Calculated properties

Calculations on Lu3TeS2 in No. 164 with DFT (PBEsol) yield a bulk resistivity at room temperature of 47.0 μΩ·cm.
Calculations on Pt2CuAl in No. 123 with DFT (r2SCAN) yield a bulk resistivity at room temperature of 11.0 μΩ·cm.
With DFT (r2SCAN), we obtain for CaAg4Zn2 in No. 139 a bulk resistivity at room temperature of 12.0 μΩ·cm.
Calculations on ZrPd2Cu in No. 139 with DFT (PBEsol) yield a bulk resistivity at room temperature of 10.2 μΩ·cm.
Calculations on LiNiP in P4/nmm (on the lattice of RhNiP) with DFT (r2SCAN) yield a bulk resistivity at room temperature of 22.4 μΩ·cm.
With DFT (r2SCAN), we obtain for SrNi2B2N in No. 139 a bulk resistivity at room temperature of 42.7 μΩ·cm.
With PBEsol+SOC, we obtain for SnP3 (tin triphosphide) in No. 166 a bulk resistivity at room temperature of 34.0 μΩ·cm.
With DFT (r2SCAN), we obtain for LiPdAl2 in No. 225 a bulk resistivity at room temperature of 5.8 μΩ·cm.
Calculations on LaIr2Ge2 in No. 129 with DFT (r2SCAN) yield a bulk resistivity at room temperature of 49.5 μΩ·cm.
With DFT (r2SCAN), we obtain for tetragonal Nb5Ge3 a bulk resistivity at room temperature of 34.0 μΩ·cm. Experimentally, Nb5Ge3 (I4/mcm) has a resistivity of 118.2 μΩ cm.
Calculations on MoP (molybdenum phosphide) in No. 62 with DFT (r2SCAN) yield a bulk resistivity at room temperature of 43.0 μΩ·cm.
Calculations on Hf4BN3 in Pm-3m with DFT (r2SCAN) yield a bulk resistivity at room temperature of 21.0 μΩ·cm.
Calculations on HfZrInAl in P4mm with DFT (r2SCAN) yield a bulk resistivity at room temperature of 20.9 μΩ·cm.
Calculations on HfVSi in P4/nmm with DFT (r2SCAN) yield a bulk resistivity at room temperature of 15.0 μΩ·cm.
Calculations on Y3Au2 in P4/mbm with PBEsol+SOC yield a bulk resistivity at room temperature of 230.0 μΩ·cm.
With DFT (r2SCAN), we obtain for Lu4SnN2S in No. 187 a bulk resistivity at room temperature of 28.2 μΩ·cm.
With DFT (PBEsol), we obtain for Ir3Si in No. 140 a bulk resistivity at room temperature of 77.5 μΩ·cm.
With DFT (PBEsol), we obtain for Y3Se2S2 in No. 12 a bulk resistivity at room temperature of 39.6 μΩ·cm.
With DFT (PBEsol), we obtain for InPtPd2 in No. 123 a bulk resistivity at room temperature of 13.5 μΩ·cm.
Calculations on BaPtZnIn in No. 160 with DFT (r2SCAN) yield a bulk resistivity at room temperature of 24.0 μΩ·cm.
Calculations on ScTe (scandium monotelluride) in No. 187 with DFT (r2SCAN) yield a bulk resistivity at room temperature of 61.4 μΩ·cm.
With DFT (r2SCAN), we obtain for fluorite-type PtGa2 (uniaxial strain ε = +1% along [001]) a bulk resistivity at room temperature of 11.1 μΩ·cm. In experiments on unstrained PtGa2 (Fm-3m), the resistivity is 19.05 μΩ cm (single crystal, 293 K, four-probe).
With DFT (PBEsol), we obtain for Ti4ZrV3C4 in R3m a bulk resistivity at room temperature of 84.4 μΩ·cm.
With DFT (r2SCAN), we obtain for Hf2RuAl3 in R-3m a bulk resistivity at room temperature of 36.5 μΩ·cm.
Calculations on Fe15Ni in No. 221 with DFT (PBEsol) yield a bulk resistivity at room temperature of 17.0 μΩ·cm.
Calculations on BaCu2B2 in I4/mmm with DFT (PBEsol) yield a bulk resistivity at room temperature of 16.2 μΩ·cm.
Calculations on Pr2IrZn in No. 11 with DFT (r2SCAN) yield a bulk resistivity at room temperature of 59.9 μΩ·cm.
Calculations on LaCo2B2 in No. 139 (6 GPa) with DFT (r2SCAN) yield a bulk resistivity at room temperature of 20.2 μΩ·cm. Measurements on LaCo2B2 (I4/mmm) at ambient pressure find a resistivity of 70 μΩ cm (polycrystal, 300 K, DC four-probe).
With DFT (PBEsol), we obtain for ordered Zr1.5Ti1.5C2 in No. 5 a bulk resistivity at room temperature of 72.7 μΩ·cm.